{"compound": "LaY₃Ag₂", "space_group": "P4/mmm", "method": "MACE-MPA-0 (machine-learned potential)", "average volume per atom [Å³/atom]": 27.8}
{"compound": "ordered In₀.₅Al₀.₅Se", "space_group": "I4/mcm", "method": "r2SCAN+rVV10", "average volume per atom [Å³/atom]": 25.1}
{"compound": "tetragonal PbWO₄", "system": "-0.5% uniaxial strain along [001]", "method": "DFT (r2SCAN)", "average volume per atom [Å³/atom]": 15.1, "measured": "unstrained PbWO4 (I41/a): volume = 14.91 Å³/atom (1 K, diffraction)"}
{"compound": "wurtzite AlN", "space_group": "P63mc", "method": "OFR2", "average volume per atom [Å³/atom]": 10.5, "measured": "volume = 10.43 Å³/atom (diffraction)"}
{"compound": "Nb₅V₃Pd", "space_group": "Imm2", "method": "MACE-MPA-0 (machine-learned potential)", "average volume per atom [Å³/atom]": 16.3}
{"compound": "Al₂Sn(BO₃)₂F₂", "space_group": "I4₁/amd", "method": "hybrid DFT (HSE06)", "average volume per atom [Å³/atom]": 13.9, "measured": "volume = 13.78 Å³/atom (296 K, diffraction)"}
{"compound": "NaHgGaBr₄", "space_group": "C2/m", "method": "r2SCAN+rVV10", "average volume per atom [Å³/atom]": 32.6}
{"compound": "SrAu₅Al₂As", "space_group": "R3m", "method": "DFT (PBEsol)", "average volume per atom [Å³/atom]": 20.1}
{"compound": "CrNbCN", "space_group": "C2/m", "method": "DFT (PBEsol)", "average volume per atom [Å³/atom]": 9.7}
{"compound": "InB6N4As3", "space_group": "Imm2", "method": "DFT (PBEsol)", "average volume per atom [Å³/atom]": 10.2}
{"compound": "Hf₄NS₅", "space_group": "C2/m", "method": "DFT (r2SCAN)", "average volume per atom [Å³/atom]": 18.5}
{"compound": "BeCd₃Te₄", "space_group": "Amm2", "method": "PET-OMat-S (machine-learned potential)", "average volume per atom [Å³/atom]": 32.6}
{"compound": "CaAg2SnTe4", "space_group": "I-42m", "method": "DFT (r2SCAN)", "average volume per atom [Å³/atom]": 36.0}
{"compound": "LiHfS₂", "space_group": "P6₃/mmc", "method": "rev-vdW-DF2", "average volume per atom [Å³/atom]": 17.0}
{"compound": "Pb4CdTe3Se2", "space_group": "C2/m", "method": "DFT (LDA)", "average volume per atom [Å³/atom]": 29.0}
{"compound": "LiAgF₆", "space_group": "R3̄", "system": "no spin", "method": "DFT (r2SCAN)", "average volume per atom [Å³/atom]": 11.9}
{"compound": "L21 NbRu₂Al", "system": "-0.8% uniaxial strain along [001]", "method": "hybrid DFT (HSE06)", "average volume per atom [Å³/atom]": 14.3, "measured": "unstrained NbRu2Al (Fm-3m): volume = 14.43 Å³/atom (diffraction)"}
{"compound": "TiRuRhSn", "space_group": "F-43m", "method": "DFT (r2SCAN)", "average volume per atom [Å³/atom]": 15.6}
{"compound": "Sn₃PtS₆Se₂", "space_group": "P3m1", "system": "-2.4% uniaxial strain along [11-20]", "method": "PET-OMat-S+D3(BJ) (machine-learned potential)", "average volume per atom [Å³/atom]": 21.9}
{"compound": "WAl5", "space_group": "R32", "system": "-1% biaxial strain in the (10-10) plane", "method": "EAM (force field)", "average volume per atom [Å³/atom]": 16.9}
{"compound": "W₈CoNi", "space_group": "P4/m", "system": "1 + 1 superlattice", "method": "PET-OMat-S (machine-learned potential)", "average volume per atom [Å³/atom]": 15.3}
{"compound": "ordered MgSn₀.₅Ge₀.₅O₃", "space_group": "C2/m", "system": "1 + 1 superlattice", "method": "MACE-MPA-0+D3(BJ) (machine-learned potential)", "average volume per atom [Å³/atom]": 10.1}
{"compound": "La₅Zn₂In₅", "space_group": "C2/m", "method": "DFT (r2SCAN)", "average volume per atom [Å³/atom]": 28.3}
{"compound": "ordered Ta₀.₅Nb₀.₅NiSi", "space_group": "Pmn2₁", "system": "at 4 GPa", "method": "hybrid DFT (HSE06)", "average volume per atom [Å³/atom]": 13.0}